Computed values

NiAs-type PtSn; LAK; average volume per atom: 21.2 Å3/atom [lab value: volume = 19.81 Å³/atom (diffraction)]
ScPb2TaO6 (P4/mbm), -2% uniaxial strain along [100]; hybrid DFT (HSE06); average volume per atom: 13.3 Å3/atom
Sb₅B₂₄O₂N₂₂Br₆F (No. 1); rev-vdW-DF2; average volume per atom: 14.5 Å3/atom
Cd2ZnTe3 (P3m1), +1% biaxial strain in the (0001) plane; hybrid DFT (HSE06); average volume per atom: 33.6 Å3/atom
Sr₂TiSnO₆ (No. 87); hybrid DFT (HSE06); average volume per atom: 12.5 Å3/atom
Ba₃Tm₂ReO₉ (No. 164); DFT (r2SCAN); average volume per atom: 15.0 Å3/atom
Sr₃Au₄Zn₂Al₂ (No. 164); DFT (r2SCAN); average volume per atom: 24.6 Å3/atom
Mg₁₃Ga₂ (No. 2); DFT (r2SCAN); average volume per atom: 21.9 Å3/atom
gold(III) bromide (No. 2), P = 4.5 GPa; r2SCAN+D3(BJ)-ATM; average volume per atom: 25.6 Å3/atom [lab value: AuBr3 (P21/c) at ambient pressure: volume = 30.66 Å³/atom (diffraction)]
NbS₂I₂ (No. 12); r2SCAN+D4; average volume per atom: 29.5 Å3/atom
TiMoFe₄ (No. 216); DFT (r2SCAN); average volume per atom: 13.1 Å3/atom
TlVBr₂F (No. 123); r2SCAN+U+rVV10; average volume per atom: 23.4 Å3/atom
Al2O3 (R-3); DFT (r2SCAN); average volume per atom: 8.9 Å3/atom [lab value: Al2O3 (R-3c): volume = 8.49 Å³/atom (298 K, diffraction)]
NiLiAs (No. 216); WC; average volume per atom: 14.0 Å3/atom
KAg(NO₃)₄ (No. 14); DFT (r2SCAN); average volume per atom: 14.4 Å3/atom
Ti5GeC2N2 (R-3m); DFT (r2SCAN); average volume per atom: 11.2 Å3/atom
La₃RuAl₃Sn₂ (No. 189); DFT (r2SCAN); average volume per atom: 24.8 Å3/atom
beta-zinc molybdate; DFT (r2SCAN); average volume per atom: 10.9 Å3/atom [lab value: ZnMoO4 (P-1): volume = 14.27 Å³/atom (diffraction)]
CrRh (No. 123); DFT (PBEsol); average volume per atom: 12.4 Å3/atom
lithium hafnium chloride (No. 163); r2SCAN+rVV10; average volume per atom: 22.2 Å3/atom
thorium tellurite (No. 14); DFT (r2SCAN); average volume per atom: 16.3 Å3/atom
TaNi₅ (No. 12); DFT (PBEsol); average volume per atom: 11.4 Å3/atom
Tl2UO2Cl4 (C2/m); r2SCAN+rVV10; average volume per atom: 24.6 Å3/atom
K₂HfBrI₅ (No. 107); PET-MAD-S 1.6 (machine-learned potential); average volume per atom: 40.9 Å3/atom
Ag4SiGeTe6 (Cm); MACE-MPA-0 (machine-learned potential); average volume per atom: 32.2 Å3/atom
BaCaZn (I4mm); DFT (PBEsol); average volume per atom: 33.9 Å3/atom
LaRuAsO (P4/nmm); DFT (r2SCAN); average volume per atom: 18.2 Å3/atom
Cr5Te6Se2 (C2/m); DFT (r2SCAN); average volume per atom: 24.9 Å3/atom
β-copper aluminum oxide; hybrid DFT (HSE06); average volume per atom: 11.1 Å3/atom [lab value: CuAlO2 (R-3m): volume = 10.04 Å³/atom (diffraction)]
CaIr(BO3)2 (R-3); DFT (r2SCAN); average volume per atom: 10.6 Å3/atom
BaPt₄Al₆ (No. 187); DFT (r2SCAN); average volume per atom: 17.6 Å3/atom
KPb₂Br₅ (No. 140); r2SCAN+rVV10; average volume per atom: 30.8 Å3/atom